Calculated properties

- monoclinic Cl6 Cu1 Ir1 Rb1 (space group C2): r2SCAN+rVV10 sizes of spin moments (with spin-orbit coupling, Cu) 0.53 μB, net spin moment (with spin-orbit coupling) 0.97 μB per formula unit
- GdAgO2 (space group P63/mmc): r2SCAN electrons per atom (filled shells, O 2p) 4.9, band centre from the valence band top (filled shells, O 2p) -2.33 eV
- tetragonal Cd2 F6 Mg1 (space group P4₂/mnm): r2SCAN shifted to the HSE06 gap refractive index at 589 nm (across c) 1.48, refractive index at 589 nm (along c) 1.51
- trigonal Fe2 Ni7 (space group P3̄1m): HSEsol (remark: doubtful: the cells may be in different spin or electronic states, so their differences needn't come from the stated change) density of states within about 0.4 eV of the Fermi level 0.371 states/eV per atom, spin polarisation near the Fermi level -50.03 %, largest spin moment on one atom 3.277 μB
- triclinic O13 V7 (space group P1̄): r2SCAN volume 9.9 Å³/atom; vs observed: volume = 9.93 Å³/atom (diffraction)
- tetragonal Ir1 Pt1 Zr6 (space group I4/mmm): r2SCAN interband ε2 (0.5 eV) 86, interband ε2 (0.75 eV) 69, interband ε2 (1 eV) 43, interband ε2 (1.25 eV) 39, interband ε2 (1.5 eV) 37, interband ε2 (2 eV) 24
- tetragonal Bi1 Cu4 P2 Sr1 (space group P4/mmm): r2SCAN calculated band gap 0.00 eV
- tetragonal Cl1 H1 Yb1 (space group P4/nmm), for T = 300 K: r2SCAN lattice thermal conductivity (a) 4.0 W/(m K), lattice thermal conductivity (b) 4.0 W/(m K), lattice thermal conductivity (c) 1.4 W/(m K)